DFT results

| compound | space group | system | measured | theory | remark | result |
|---|---|---|---|---|---|---|
| antimony(III) sulfide | P21/m, #11 | - | Sb2S3 (Pnma): smallest direct gap = 1.72 eV (single crystal, direct, optical absorption) | PBEsol | - | calculated lowest direct bandgap 0.83 eV |
| CaSnSiS4 | Pnma, #62 | - | - | an independent-particle absorption spectrum (r2SCAN+rVV10, shifted to HSE06's gap) | - | Δn(589 nm) 0.037; refractive index n (λ = 589 nm) 2.57; calculated absorption onset relative to the band gap 0.19 eV |
| 10^17 cm⁻³ B-doped 4H-SiC from growth at 1425 °C and anion share 0.8 | - | - | - | r2SCAN | in holes, at the solubility limit | log10 of the maximum achievable doping in cm⁻³ 17.74 |
| Al13Os4 | P-1, #2 | aluminum-site cadmium (site 7 of 7), 1 of 26 replaced | - | r2SCAN+rVV10 | - | near-Fermi-level density of states (DOS, window half-width ≈ 0.4 eV) 0.274 states/eV per atom |
| Sc2AgRh | P4/mmm, #123 | - | - | WC | - | calculated band gap E_g 0.0 eV |
| Ga4SbAs3 | P-43m | neutral Ga-on-As antisite, 32-atom cell | - | PBEsol+D3(BJ) | - | net spin magnetic moment per cell 0.000 μB; maximum local spin moment 0.000 μB |
| KNaGeF6 | P312 | - | - | r2SCAN | - | density 2.89 g/cm³; atomization energy per atom 4.18 eV atom⁻¹ |
| 2H-tungsten(IV) selenide | - | at 2 GPa | WSe2 (2H, P63/mmc) at ambient pressure: band gap = 1.2 eV | HSE06@PBE | - | calculated band gap E_g 1.2 eV |
| TiH2 | P42/mnm | - | TiH2 (Fm-3m): volume = 7.42 Å³/atom (diffraction) | rev-vdW-DF2 | - | volume 8 A^3/atom |
| NaLi4 | I4/m | - | - | PBEsol with the coupling to phonons | - | Sommerfeld coefficient 7.42 mJ/(mol K²) |
| t-hafnium dioxide | - | (100) face, d_slab = 8.9 Å | - | PBEsol | - | surface formation energy 1.6 J/m2 |
| indium monoiodide | Cmcm, #63 | at 4 GPa | - | PBEsol | - | calculated band gap E_g 0.4 eV |
| HfSiC2 | P3m1, #156 | at 4 GPa | - | PBEsol | - | lowest zone-center optical phonon frequency (negative if imaginary) 160.0 1/cm; orientation-averaged phonon thermal conductivity at 300 K 38.95 W/(m K); phonon thermal conductivity perpendicular to the c-axis at 300 K 47.13 W/(m K); c-axis component of the lattice thermal conductivity tensor at 300 K 22.58 W/(m K); κ_l,avg (300 K, no isotope scattering) 39.94 W/(m K) |
| lithium hydrogen sulfide | Cc, #9 | - | - | r2SCAN | without LO-TO splitting | ω_max(Γ) 2647 1/cm |
| rubidium auride | Fm-3m, #225 | - | RbAu (Pm-3m): volume = 34.64 Å³/atom (diffraction) | r2SCAN+rVV10 | - | volume 40 A^3/atom |
| ordered PdTe0.5Se0.5 | P-6m2, #187 | - | - | PBEsol | - | volume 19 A^3/atom |
| lead diiodide | Pmmn, #59 | - | - | r2SCAN+rVV10 | - | total magnetic moment per atom 0.0 μB/atom |
| CdSiO3 | R-3 | - | CdSiO3 (monoclinic, P21/c): formation enthalpy = -1189 kJ/mol (298 K) | r2SCAN | - | formation enthalpy -2.2 eV atom⁻¹ |
| Cd2PtO4 | Cmmm, #65 | temperature: 300 | - | Boltzmann equation in PET-OMAD, on a structure that the potential relaxed and DFT didn't | - | proportion of lattice thermal conductivity due to interband phonon tunnelling at 300 K (Boltzmann transport, machine-learned interatomic potential) 2 %; Γ_4ph/Γ_total of heat-carrying modes (300 K, BTE, ML potential) 8 %; phonon mean-free-path at a normalised accumulated thermal conductivity of 0.5 at 300 K (Peierls–Boltzmann equation, ML interatomic potential) 30.3 nm |
| MgCoO2 | C2/c, #15 | - | - | r2SCAN+U | - | total magnetic moment per atom 0.0 μB/atom |
| ordered Hg0.5Zn0.5I2 | P21/m, #11 | - | - | r2SCAN | - | average in-plane electron effective mass (r2SCAN) 0.27 mₑ |
| PbSnO2 | P4mm, #99 | 2D sheet, 1 layer thick | - | LDA | - | cleavage energy 0.5 J/m2 |
| Ga4As3P | Cm | -1% biaxial strain in the (001) plane | Ga4As3P (alloy, F-43m): band gap = 1.72 eV (film, photoluminescence) | PBE+D3+SOC | - | calculated band gap E_g 0.7 eV |
| LiAlV4O6 | C2, #5 | - | - | r2SCAN+U | - | largest atom-resolved magnetic moment 2.15 μB; magnetization 0.00 T; energy by which FM order is favored over the best competing order -321 meV per magnetic atom |